Task: estimate the PBE result for TlBiTe2 (R-3m).
Answer: volume 36.3 Å³ per atom

Q: What does r2SCAN give for NaCuGe4Te5 (I-4)?
A: The density is 5.72 g/cm³ and the cohesive energy is 3.02 eV/atom.

Task: estimate the r2SCAN result for monoclinic CoAs2.
Answer: density 7.54 g/cm³, energy above competing phases -24 meV/atom and cohesive energy 3.77 eV/atom
As measured, it has a density of 7.48 g/cm³ (arsenopyrite, 298 K).

Q: What does PBE give for Bi4Ti3O12 (Fmm2)?
A: The volume is 13.7 Å³ per atom.
When Bi4Ti3O12 (Fmmm) is measured, the volume is 12.97 Å³/atom (diffraction).

Task: estimate the PBEsol result for CaO.
Answer: density 3.419 g/cm³ and mean distance from Ca to its 6 nearest neighbours 2.388 Å
In experiments on CaO (Fm-3m), the density is 3.34 g/cm³ (cubic, 298 K).

Task: estimate the r2SCAN+U result for spinel Fe2GeO4.
Answer: largest atomic moment 3.48 μB, magnetisation 0.00 T and lead of parallel spins over the best other order -2 meV per magnetic atom
Experimentally, it has an ordered moment of 4.05 μB (for Fe, 1.8 K, neutron powder diffraction).

Task: estimate the PBEsol result for GaAs (+1.2% [110] uniaxial strain).
Answer: lowest optical phonon at the zone centre (negative if imaginary) 259.7 cm⁻¹

Task: estimate the r2SCAN result for CaCo3O5 (Cmcm).
Answer: largest atomic moment 2.37 μB, magnetisation 0.00 T and lead of parallel spins over the best other order -25 meV per magnetic atom

Task: estimate the RPBE result for W3TaSi8 (P2/m) (remark: doubtful: it includes the strain energy of another functional's geometry).
Answer: formation energy -0.32 eV per atom

Q: What does PBEsol give for B11 TiAu (P4/nmm)?
A: The volume is 16.4 Å³ per atom.
Experiment gives TiAu (Pm-3m) a volume of 17.23 Å³/atom (diffraction).

Q: What does PBE give for In4PAs3 (Cmm2)?
A: The lattice constant a is 8.680 Å, the lattice constant b is 17.33 Å and the lattice constant c is 6.127 Å.

Task: estimate the PBE result for Zn4Se3S (Pm-3m).
Answer: Poisson's ratio (Hill average) 0.299, longitudinal speed of sound in a polycrystal 4.526 km/s, transverse speed of sound in a polycrystal 2.424 km/s and elastic Debye temperature 303.6 K

Q: What does LDA give for TaWTi2 (Fm-3m) (remark: doubtful: it includes the strain energy of another functional's geometry)?
A: The formation energy is 0.08 eV per atom.

Task: estimate the r2SCAN+rVV10, from the optical spectrum result for SrIr2Si2 (I4/mmm).
Answer: plasma energy of the free electrons 4.25 eV

Task: estimate the r2SCAN result for CuInGa3 (I4mm).
Answer: volume 17.9 Å³ per atom

Task: estimate the PBEsol result for CdMgS2 (P3m1).
Answer: shear modulus (Hill average) 17.20 GPa, Young's modulus (Hill average) 47.06 GPa, elastic constant C11 84.51 GPa, elastic constant C12 51.18 GPa and elastic constant C13 43.93 GPa

Q: What does PBE+U give for Gd2Sm7Co6 (R-3)?
A: The lattice constant a is 8.807 Å and the lattice constant c is 15.63 Å.

Q: What does PBEsol give for LiZrNi2H5 (P4/mmm)?
A: The density is 5.43 g/cm³ and the states at Fermi level is 0.18 per eV per atom.

Q: What does r2SCAN give for YRh3B2 (P6/mmm) (no spin)?
A: The calculated band gap is 0.00 eV.

Task: estimate the r2SCAN result for ferroelectric LiNbO3 (R3c).
Answer: calculated band gap 3.93 eV
In experiments on it, the optical gap is 3.91 eV (UV absorption edge at an absorption coefficient of 20 cm-1).

Task: estimate the r2SCAN result for BaNi2MnO6 (P312).
Answer: magnetic moment 0.00 μB per atom

Task: estimate the r2SCAN result for Cs4Au7Sn2 (R-3m).
Answer: formation energy -0.42 eV per atom

Q: What does PBEsol give for MoAl2 (P6/mmm)?
A: The bulk modulus is 162 GPa.

Q: What does PBE give for Gd3GaO6 (Cmc21)?
A: The density is 7.48 g/cm³, the energy above competing phases is -4 meV/atom and the cohesive energy is 6.32 eV/atom.

Q: What does PET-OMAD-S (machine-learned potential) give for Heusler LuNi2Sn (Fm-3m) (remark: without LO-TO splitting)?
A: The highest zone-center phonon is 163 cm⁻¹.

Task: estimate the PBE result for MgCu2-type BaPd2.
Answer: density 8.82 g/cm³, energy above competing phases -152 meV/atom, cohesive energy 3.71 eV/atom and states at Fermi level 0.24 per eV per atom

Task: estimate the PW91 result for MnZn4 (Im-3m) (+2% [001] uniaxial strain) (remark: not the ground state).
Answer: largest spin moment on one atom 2.677 μB

Task: estimate the r2SCAN+rVV10 result for VReO6 (P1).
Answer: bulk modulus 62 GPa

Q: What does r2SCAN+rVV10 give for K3Ba3AsP2 (Cmcm)?
A: The calculated band gap is 0.94 eV.

Task: estimate the r2SCAN result for PbSnF6 (R-3).
Answer: electronic permittivity by r2SCAN 2.81

Task: estimate the r2SCAN+U result for O'3-NaNiO2.
Answer: calculated band gap 0.73 eV

Q: What does PBE give for CrOF2 (P3112)?
A: The density is 3.91 g/cm³, the energy above competing phases is 89 meV/atom and the cohesive energy is 4.62 eV/atom.